DFT results

| Compound | Space group | System | Functional | Result | observed |
|---|---|---|---|---|---|
| BaO | Cmcm, no. 63 | - | r2SCAN meta-GGA | DOS effective mass of electrons m_de 0.95 mₑ; minimum directional electron effective mass 0.48 mₑ; effective electron mass m_n* in the direction of largest mass 0.69 mₑ; CB to CB+1 separation ΔE at the CBM k-point 1.03 eV; density of states effective mass of holes m_dh 3.44 mₑ; hole effective mass in the lightest direction 1.40 mₑ | BaO (phase not stated): electron mass = 0.86 m_e (500 to 700 K, polaron, Hall mobility) |
| In₆Co₂Mg₃Rb | P6/mmm, no. 191 | - | r2SCAN meta-GGA | atomic volume 22.5 Å³/atom | - |
| MoVN₂ | P6₃/mmc, no. 194 | - | r2SCAN meta-GGA | E_f -0.93 eV per atom | - |
| Lu₂Li₃Te₄ | R3̄m, no. 166 | - | r2SCAN meta-GGA | atomic volume 25.9 Å³/atom | - |
| Al4CO4 | I-4 | - | r2SCAN meta-GGA | net spin moment 0.00 μB/atom | - |
| Ga4N3P | P3m1 | -4.5% biaxial strain in the (10-10) plane | PET-OMat-S (machine-learned potential) | atomic volume 12.9 Å³/atom | - |
| SrNaP | P6̄2m, no. 189 | - | G0W0 from r2SCAN, before the exciton | computed G0W0 band gap without excitonic effects 2.48 eV | - |
| Al₂CoY | Cmcm, no. 63 | - | r2SCAN meta-GGA | crystallographic density D_x 4.75 g/cm3; energy relative to the most stable decomposition products 14 meV per atom; cohesive energy (E_coh) 4.50 eV per atom; electronic density of states at the Fermi level N(E_F) 0.73 per eV per atom | - |
| beta-Li₃N | - | -1.5% [11̄00] uniaxial strain | DFT (PBEsol) | G_VRH 49.44 GPa; E_Hill 120.3 GPa; elastic strain energy 0.738 meV per atom; uniaxial tensile stress (negative in compression) -1.902 GPa; polycrystalline Poisson's ratio ν (Hill average) 0.217 | - |
| half-Heusler SnNiTi | F4̄3m, no. 216 | external pressure of 2.5 GPa | MS2 | reciprocal of the direction-averaged inverse hole effective mass 0.870 mₑ | - |
| Zr₂UB₆ | P6/mmm, no. 191 | - | DFT (PBE) | E_f -0.87 eV per atom | - |
| AlLuCs₂O₄ | I4̄, no. 82 | - | HSE06 hybrid DFT | E_f -2.61 eV per atom | - |
| Pt₃Sc₄ | P4/mmm, no. 123 | - | DFT (PBEsol) | crystallographic density D_x 9.43 g/cm3; electronic density of states at the Fermi level N(E_F) 1.06 per eV per atom | - |
| Rh₉Fe₇ | Pm3̄m, no. 221 | - | r2SCAN meta-GGA | atomic volume 13.5 Å³/atom | - |
| Au₃Lu₅K₂O₁₀ | R3m, no. 160 | - | HSE06 hybrid DFT | computed smallest direct gap 3.59 eV | - |
| PtTl₂SiSe₄ | I4/mcm, no. 140 | - | r2SCAN+rVV10 | crystallographic density D_x 7.66 g/cm3; energy relative to the most stable decomposition products 38 meV per atom; cohesive energy (E_coh) 3.81 eV per atom | - |
| Nb₂PbO₆ | P3̄1m, no. 162 | - | DFT (PBEsol) | Θ_D (elastic) 358.3 K | - |
| FeBa₂IO₆ | Fm3̄m, no. 225 | - | r2SCAN meta-GGA | E_f -1.83 eV per atom | - |
| Bi₂Te₃ | R3̄m, no. 166 | nanosheet, 2-layer stack | PET-MAD-S 1.6+D3(BJ) (machine-learned potential) | cleaving energy 0.33 J/m^2 | - |
| Ta₁₅HfO₃₅ | Pm, no. 6 | - | r2SCAN meta-GGA | E_f -2.97 eV per atom | - |
| AlNaSeS | Cc, no. 9 | - | DD-r2SCANH with spin-orbit coupling | excess of the smallest direct bandgap over the fundamental bandgap at the DD-r2SCANH level 0.03 eV | - |
| RuAl | Pm-3m | on the lattice of RuSi | DFT (PBEsol) | intrinsic resistivity at 300 K 5.4 μΩ·cm | unstrained RuAl (Pm-3m): resistivity = 14.3 μΩ cm (polycrystal, 300 K, van der Pauw) |
| Ra2MnCl6 | P-3 | - | r2SCAN+U | max. atomic moment 4.51 μ_B; spontaneous magnetization 0.00 T; lowest energy among non-FM spin configurations, referenced to FM -0.7 meV per magnetic atom | - |
| Li₆KAsSe₂ | R3̄m, no. 166 | - | HSE06 hybrid DFT | computed E_gap 2.55 eV | - |
| ε-HfH2 | I4/mmm | -1.6% biaxial strain in the (001) plane | DFT-LDA | electronic DOS in a window of about ±0.2 eV centered on the Fermi energy 0.203 states/eV per atom; mean Fermi speed 4.373 10⁵ m/s; Drude ħω_p (rms average over x, y and z) 4.047 eV; unscreened plasma energy in the basal plane 4.009 eV; Drude plasma energy ħω_p along the c axis 4.124 eV; direction-averaged resistivity scaling figure of merit (ρ_0λ) 17.00 10⁻¹⁶ Ω m² | - |
| FeSi-type OsSi | P213 | - | DFT (PBE) | net spin moment 0.00 μB/atom | - |
| SmPdGa3 | I4mm | - | DFT (PBE) | crystallographic density D_x 7.89 g/cm3; energy relative to the most stable decomposition products 18 meV per atom; electronic density of states at the Fermi level N(E_F) 0.41 per eV per atom | - |
| Ga2AlAsSb2 | P3m1 | (11-20) surface, 8.5 Å film | SCAN | surface ionization energy 4.94 eV | - |
| HgLu₂Se₄ | P2/m, no. 10 | - | HSE06 hybrid DFT | computed E_gap 1.36 eV | - |
| AgBaTeBr | P4/nmm, no. 129 | temperature: 300, bands: hse06, carriers: electrons, doping: 19 | strained cells' stresses (r2SCAN+rVV10) | longitudinal modulus C_L as entered in AMSET 56 GPa | - |
| ordered Sn₀.₅Ge₀.₅Se₂ | I4̄, no. 82 | under biaxial strain of -0.75% in the (001) plane | MS2 | atomic volume 30.1 Å³/atom | - |
| TaRhCo2 | P4/mmm | - | PET-OMat-S (machine-learned potential) | lowest q = 0 optical phonon frequency ν_opt (minus sign if imaginary) 135.4 cm-1 | - |